Task: estimate the r2SCAN result for L12-ordered CuAu3.
Answer: plasma frequency 7.5 eV, rms Fermi velocity √⟨v_F²⟩ 1.11 ×10⁶ m/s, total DOS at the Fermi level (both spins) 0.28 per eV per atom, λep 0.23, electron-phonon coupling parameter for transport 0.24 and phonon energy at which the cumulative transport electron-phonon coupling reaches half its total 9.5 meV

Q: What does PBEsol with spin–orbit coupling give for the Sr-Zn-Bi compound SrZnBi2 [I4/mmm]?
A: The plasma frequency is 1.7 eV, the rms Fermi velocity √⟨v_F²⟩ is 0.35 ×10⁶ m/s, the total DOS at the Fermi level (both spins) is 0.26 per eV per atom, the λep is 0.40, the electron-phonon coupling parameter for transport is 0.42 and the phonon energy at which the cumulative transport electron-phonon coupling reaches half its total is 6.9 meV.

Task: estimate the r2SCAN result for barium iridium oxide (Ba2IrO3) [Immm].
Answer: ωp (E ∥ a) 5.2 eV, ħω_p,b 0.75 eV and plasma energy along the c axis 0.17 eV

Q: What does r2SCAN give for strontium nickel germanide (SrNiGe) [Pnma]?
A: The ωp (E ∥ a) is 1.6 eV, the ħω_p,b is 3.0 eV and the plasma energy along the c axis is 2.6 eV.

Task: estimate the r2SCAN result for ScRhSi2 [Pnma].
Answer: ωp (E ∥ a) 2.3 eV, ħω_p,b 3.5 eV and plasma energy along the c axis 1.3 eV

Q: What does PBEsol with spin–orbit coupling give for titanium tantalum carbide (TiTaC2) [P4/mmm]?
A: The ωp (E ∥ a) is 6.2 eV and the plasma energy along the c axis is 6.3 eV.

Task: estimate the r2SCAN result for PrCu4Al8 [I4/mmm].
Answer: ωp (E ∥ a) 4.4 eV and plasma energy along the c axis 4.7 eV

Q: What does r2SCAN give for delafossite palladium cobaltate [R-3m]?
A: The plasma frequency is 3.8 eV, the rms Fermi velocity √⟨v_F²⟩ is 0.67 ×10⁶ m/s, the total DOS at the Fermi level (both spins) is 0.12 per eV per atom, the λep is 0.06, the electron-phonon coupling parameter for transport is 0.07 and the phonon energy at which the cumulative transport electron-phonon coupling reaches half its total is 18 meV.
Measurements on it find a plasma energy of 4.09 eV (single crystal, in the basal plane, Drude fit to the optical conductivity).

Q: What does r2SCAN give for the Ti-Cu-Ag compound Ti8CuAg3 [P4/mmm]?
A: The plasma frequency is 3.0 eV, the rms Fermi velocity √⟨v_F²⟩ is 0.33 ×10⁶ m/s, the total DOS at the Fermi level (both spins) is 0.54 per eV per atom, the λep is 0.34, the electron-phonon coupling parameter for transport is 0.33 and the phonon energy at which the cumulative transport electron-phonon coupling reaches half its total is 17 meV.

Q: What does PBEsol with spin–orbit coupling give for B2 TiOs [Pm-3m]?
A: The plasma frequency is 4.3 eV, the rms Fermi velocity √⟨v_F²⟩ is 0.73 ×10⁶ m/s, the electron–phonon coupling-weighted log-average phonon energy ħω_log is 26 meV, the coupling-weighted RMS phonon energy is 30 meV, the λ⟨ω²⟩ is 85 meV² and the phonon energy at 50% of the integrated e-ph coupling strength λ is 30 meV.

Q: What does r2SCAN give for NbPdSi [Pnma]?
A: The plasma frequency is 2.8 eV, the rms Fermi velocity √⟨v_F²⟩ is 0.29 ×10⁶ m/s, the total DOS at the Fermi level (both spins) is 0.57 per eV per atom, the λep is 0.55, the electron-phonon coupling parameter for transport is 0.55 and the phonon energy at which the cumulative transport electron-phonon coupling reaches half its total is 17 meV.

Task: estimate the r2SCAN result for lanthanum tin oxide (La10Sn4O3) [I4/mmm].
Answer: ωp (E ∥ a) 3.7 eV and plasma energy along the c axis 1.9 eV

Q: What does r2SCAN give for magnesium nickel boride (MgNi3B2) [P6_422]?
A: The plasma frequency is 1.7 eV, the rms Fermi velocity √⟨v_F²⟩ is 0.26 ×10⁶ m/s, the total DOS at the Fermi level (both spins) is 0.17 per eV per atom, the λep is 0.10, the electron-phonon coupling parameter for transport is 0.10 and the phonon energy at which the cumulative transport electron-phonon coupling reaches half its total is 26 meV.

Q: What does r2SCAN give for Zr6C5O [C2/m]?
A: The plasma frequency is 4.8 eV, the rms Fermi velocity √⟨v_F²⟩ is 0.74 ×10⁶ m/s, the total DOS at the Fermi level (both spins) is 0.21 per eV per atom, the λep is 0.37, the electron-phonon coupling parameter for transport is 0.42 and the phonon energy at which the cumulative transport electron-phonon coupling reaches half its total is 43 meV.

Q: What does r2SCAN give for the Ca-Mg-Pd compound CaMgPd [Pnma]?
A: The plasma frequency is 4.6 eV, the rms Fermi velocity √⟨v_F²⟩ is 0.67 ×10⁶ m/s, the electron–phonon coupling-weighted log-average phonon energy ħω_log is 14 meV, the coupling-weighted RMS phonon energy is 19 meV, the λ⟨ω²⟩ is 64 meV² and the phonon energy at 50% of the integrated e-ph coupling strength λ is 15 meV.

Task: estimate the r2SCAN result for Ti5Ge3C [P6_3/mcm].
Answer: ωp (E ∥ a) 2.3 eV and plasma energy along the c axis 3.2 eV